First-principles data

ZrCuSiAs-type LaMnAsO (P4/nmm), transition: Néel by PBE+U linear response, Monte Carlo => Néel temperature by linear response 237 K; vs measured: Néel temperature = 360 K (ZrCuSiAs type)
Pa2GaSb3 (P-4m2) by phonons alone in PBEsol, at 300 K => mean free path of electrons at 300 K 8.9 nm
CuPt (P-6m2) by r2SCAN => resistivity times mean free path, ρλ (along c) 13.46 10⁻¹⁶ Ω m²
Li3Lu3As4 (R-3m) by r2SCAN => volume 19 Å³/atom
BaPo2 (P42/mnm) by r2SCAN with spin-orbit coupling => inversion energy by r2SCAN (negative if inverted) -0.05 eV
RbAuBr4 (P21/c) by r2SCAN+rVV10 => density 5.12 g/cm³, energy above competing phases -26 meV/atom, cohesive energy 2.62 eV/atom; vs measured: RbAuBr4 (phase not stated): density = 4.92 g/cm³ (pycnometry)
RbBiF6 (R-3) by r2SCAN => volume 17 Å³/atom; vs measured: volume = 16.93 Å³/atom (diffraction)
Ra3PbO (Pm-3m) by r2SCAN+rVV10 => density 8.37 g/cm³, energy above competing phases -44 meV/atom, cohesive energy 3.65 eV/atom, states at Fermi level 0.02 per eV per atom
BaSrBe2Si2 (P-6m2) by r2SCAN => calculated band gap 0.0 eV
Heusler Ni2ZrIn (Fm-3m) by r2SCAN => shear modulus 59 GPa, Young's modulus 157 GPa
Mn2O3 (C2/c) by r2SCAN => density 5.14 g/cm³, energy above competing phases 29 meV/atom, cohesive energy 5.04 eV/atom; vs measured: Mn2O3 (phase not stated): density = 4.89 g/cm³ (298 K), cohesive energy = 4.71 eV per atom (heats of formation)
Dy8H (P-3m1) by r2SCAN (remark: 4f moments left out) => net moment 0.3 μB/atom